- hexagonal Li₃P (space group P6₃/mmc, #194), ε_biax = +1.5% in the (112̄0) plane: PBE calculated minimum vertical band gap 2.103 eV
- fluorite-type MnF₂: r²SCAN+U calculated minimum direct band gap 4.11 eV [measured: MnF2 (rutile, P42/mnm): band gap 9.0 eV]
- Pb₃NbS₆ (space group P3̄1c, #163): r²SCAN crystallographic density Dx 5.71 g/cc, E_hull (compound itself excluded from the hull) 120 meV atom⁻¹, crystal binding energy relative to isolated atoms 3.92 eV per atom, total DOS at the Fermi energy 0.57 per eV per atom
- B₂CN₂ (space group R3m, #160): AFQMC on cohesion (with the RPA's size correction) E_coh (AFQMC) 6.85 eV per atom, correlation share of E_coh 31 %
- D022 TiAl₃: r²SCAN cell volume per atom 16 A^3/atom
- HfTi₇N₄ (space group Amm2, #38): r²SCAN DOS near EF (about ±0.4 eV) 0.463 states/eV per atom
- LiBrO₃·H₂O (space group P1, #1), wavelength: 532: at 532 nm, r²SCAN carried to HSE06's gap by Miller's rule maximum phase-matched d_eff at 532 nm 4.42 pm/V, phase-matched figure of merit d_eff²/n³ at 532 nm 4.154 pm²/V², powder SHG coefficient at 532 nm 5.09 pm/V, maximum second-order NLO coefficient d with the second harmonic co-polarized with the 532 nm pump 11.08 pm/V
- GeSi₇C₈ (space group R3m, #160): rSCAN (remark: doubtful: it includes the strain energy of another functional's geometry) formation enthalpy -0.3 eV per atom
- PrIrSi₃ (space group I4mm, #107): PBE (remark: 4f moments left out) net magnetic moment μ 0.0 μ_B/atom
- Nowotny–Juza LiZnP: r²SCAN+rVV10 cell volume per atom 15 A^3/atom [measured: volume 16.08 Å³/atom (diffraction)]
- Ga₂AlN₃ (space group P3m1, #156), ε_biax = +2% in the (0001) plane: r²SCAN calculated Eg 2.6 eV [measured: Ga2AlN3 (alloy, P63mc): band gap 4.09 eV (film, photoluminescence peak)]
- LiCu5Br6 (space group P3m1): r²SCAN (remark: or more) effective hole mass mh* along the direction of largest mass 50 m_e
- CdTe (space group P6₄22, #181): r²SCAN+rVV10 cell volume per atom 31 A^3/atom [measured: CdTe (F-43m): volume 34.01 Å³/atom (diffraction)]
- CdIn₂ (space group Fm3̄m, #225): r²SCAN elastic stiffness coefficient c44 7.01 GPa, direction-averaged Drude plasma frequency 7.984 eV, direction-averaged resistivity scaling figure of merit (ρ0λ) 10.23 10⁻¹⁶ Ω m², Poisson's ratio (Voigt–Reuss–Hill average) 0.429, longitudinal sound speed in the polycrystalline material 2.657 km s⁻¹, speed of sound (shear waves, polycrystal) 0.939 km s⁻¹
- HfTaGaC (space group R3m, #160): r²SCAN crystallographic density Dx 12.15 g/cc, E_hull (compound itself excluded from the hull) 84 meV atom⁻¹, crystal binding energy relative to isolated atoms 6.86 eV per atom, total DOS at the Fermi energy 0.28 per eV per atom
- MgZn₂O₃ (space group P3m1, #156), uniaxially strained by +1.5% along [0001]: PBEsol elastic stiffness coefficient c33 231.7 GPa, elastic stiffness coefficient c44 33.93 GPa, strain energy Es 1.197 meV atom⁻¹, uniaxial stress (tension positive) 2.697 GPa, Poisson's ratio (Voigt–Reuss–Hill average) 0.359, longitudinal sound speed in the polycrystalline material 6.317 km s⁻¹
- HfSeTe (space group P3m1, #156): LDA DOS near EF (about ±0.2 eV) 0.237 states/eV per atom, average vF 4.265 10⁵ m/s
- Hf₃ZrO₈ (space group I4̄2m, #121): GLLB-SC average electron effective mass 1.13 m_e
- InSiTe3 (space group P-31m): rev-vdW-DF2 net magnetic moment μ 0.0 μ_B/atom
- ScGaN₂ (space group R3̄m, #166), ε_biax = +0.5% in the (0001) plane: PBE cell volume per atom 11 A^3/atom
- Li₄ZnP₂ (space group R3m, #160): HSE06 calculated Eg 1.9 eV
- InAlN₂ (space group P3m1, #156), ε_biax = -1.6% in the (0001) plane: r²SCAN calculated Eg 1.3 eV [measured: Al0.5In0.5N (alloy, wurtzite, P63mc): optical gap 2.56 eV (film, sputtered on sapphire, degenerate n-type 10^20-10^21 cm-3, Burstein-Moss shifted)]
- γ-Mg₂GeO₄, ε_biax = +2.25% in the (001) plane: AM05 (remark: doubtful) hole conductivity effective mass (directional harmonic mean) 0.900 m_e
- HfWC₂ (space group P3̄m1, #164): r²SCAN cell volume per atom 12 A^3/atom
- HfTi₄In₅ (space group P4/m, #83): PBEsol formation enthalpy -0.2 eV per atom
- rutile SnO2 (space group P42/mnm), +3% uniaxial strain along [001]: HSE06@PBE calculated minimum vertical band gap 2.511 eV [measured: unstrained SnO2 (P42/mnm): band gap 3.6 eV (300 K, optical)]
- Zr3CdAl (space group Cmcm): r²SCAN crystallographic density Dx 6.25 g/cc, crystal binding energy relative to isolated atoms 4.20 eV per atom, total DOS at the Fermi energy 0.895 per eV per atom
- rocksalt SrSe (space group Fm3̄m, #225), 2 GPa: GW (G₀W₀@PBE) calculated minimum vertical band gap 3.984 eV [measured: SrSe (Fm-3m) at ambient pressure: smallest direct gap 4.47 eV (single crystal, optical spectra)]
- Heusler ScAu₂Al: PBEsol elastic stiffness coefficient c44 37.20 GPa, Poisson's ratio (Voigt–Reuss–Hill average) 0.408, longitudinal sound speed in the polycrystalline material 3.843 km s⁻¹, speed of sound (shear waves, polycrystal) 1.512 km s⁻¹, Debye temperature from elastic constants 197.6 K
- TiPdSn (space group F4̄3m, #216), in the unit cell of HfPdSn: B3PW91 calculated minimum vertical band gap 2.044 eV
- B₂SeS (space group P6₃mc, #186): HSE06 calculated Eg 2.9 eV
- K₂MgCl₄ (space group I4/mmm, #139): PBEsol lowest zone-center optical phonon frequency (negative if imaginary) 55.38 cm-1